DFT results

Formula  Symmetry  Case  observed  Functional  Remark  Result
monoclinic NiAl5  C2/m  +4.5% biaxial strain in the (001) plane  -  DFT (PBEsol)  -  volume 15.3 Å³/atom
Sr3SnS  Pnma  -  -  r2SCAN+rVV10  -  volume 35.1 Å³/atom
rhombohedral B2AsSb  R3m  at 8 GPa  -  DFT-LDA  -  hole mass (harmonic mean over directions) 0.232 m_e
orthorhombic V3O5F  Pmn2_1  -  -  DFT (PBE)  -  volume 10.3 Å³/atom
orthorhombic Li2CuP2  Immm  -  -  DFT (r2SCAN)  -  net moment 0.00 μB/atom
hexagonal Cu2AgSn  P-6m2  -  -  DFT (PBEsol)  -  lowest optical phonon at the zone centre (negative if imaginary) 86.82 cm⁻¹
triclinic LiMnTiBr6  P-1  -  -  r2SCAN+U+rVV10  the magnetic order is undecided  largest atomic moment 4.53 μB; magnetisation 0.30 T; lead of parallel spins over the best other order 0.0 meV per magnetic atom
tetragonal CaSn  P4/mmm  -  -  DFT (r2SCAN)  -  share of sunlight that a flat surface absorbs 37 %; plasmonic quality −ε1/ε2 at 555 nm 0.43; reflectance at 555 nm 57 %; contrast of the reflectance between polarisations at 555 nm 31 points; ratio of the second-greatest to the greatest of the three principal plasma energies 1
rutile WO2 (001) surface  -  8.0 Å film  -  DFT (PBE)  -  calculated band gap 0.00 eV
monoclinic Sc4In3N7  C2/m  +2% uniaxial strain along [010]  -  DFT (r2SCAN)  -  static permittivity 46.6
cubic K4HBr3  Pm-3m  -  -  DFT (PBEsol)  -  volume 33.5 Å³/atom
tetragonal LiVPd2  I4/mmm  -  -  DFT (r2SCAN)  -  volume 14.2 Å³/atom
AuCu3-type YIn3  -  -  -  PBE+SOC  doubtful  mean Fermi velocity 6.269 10⁵ m/s
orthorhombic Cd2SnO4  -  -  -  hybrid DFT (HSE06)  -  calculated least direct gap 2.10 eV
Cs2BeCo2Te4  P42/nnm  -  -  r2SCAN+rVV10  -  volume 31.6 Å³/atom
orthorhombic Rb2Be2Si2O7  Pnn2  -  density = 3.2 g/cm³ (single crystal)  DFT (r2SCAN)  -  density 3.11 g/cm³; energy above competing phases -1 meV/atom; cohesive energy 5.76 eV/atom
tetragonal Li2BeCl4  P-42m  -  Li2BeCl4 (phase not stated): formation enthalpy = -1320 kJ/mol (298 K)  r2SCANh  -  energy of formation -1.89 eV/atom
delafossite CuGaO2  R-3m  -  highest zone-centre phonon = 729 cm⁻¹ (rhombohedral delafossite, Raman spectroscopy)  DFT (PBEsol)  without LO-TO splitting  top optical phonon 705 cm-1
orthorhombic YSc2InN4  Cmmm  -  -  DFT (PBEsol)  -  elastic Debye temperature 643.1 K
orthorhombic Ga3PAs2 (100) surface  Pmn2_1  5.9 Å film  -  HSE06@PBE  -  calculated band gap 0.86 eV
CaY3H6  R-3m  -  -  DFT (r2SCAN)  -  largest atomic moment 0.04 μB; magnetisation 0.03 T; size of the spin polarisation at Fermi level 14 %; lead of parallel spins over the best other order 44 meV per magnetic atom
monoclinic In3Ga3Al2N8  Cm  -  -  DFT (PBE)  -  lattice constant a 22.51 Å; lattice constant b 3.319 Å; lattice constant c 5.766 Å
orthorhombic Ca2Fe2O5  Cmce  -  Ca2Fe2O5 (orthorhombic, Pnma): density = 4026 kg/m³ (X-ray density)  r2SCAN+U  -  density 4.18 g/cm³
cubic K3AuO  Pm-3m  at 4.5 GPa  -  DFT (PBEsol)  -  lowest optical phonon at the zone centre (negative if imaginary) 48.51 cm⁻¹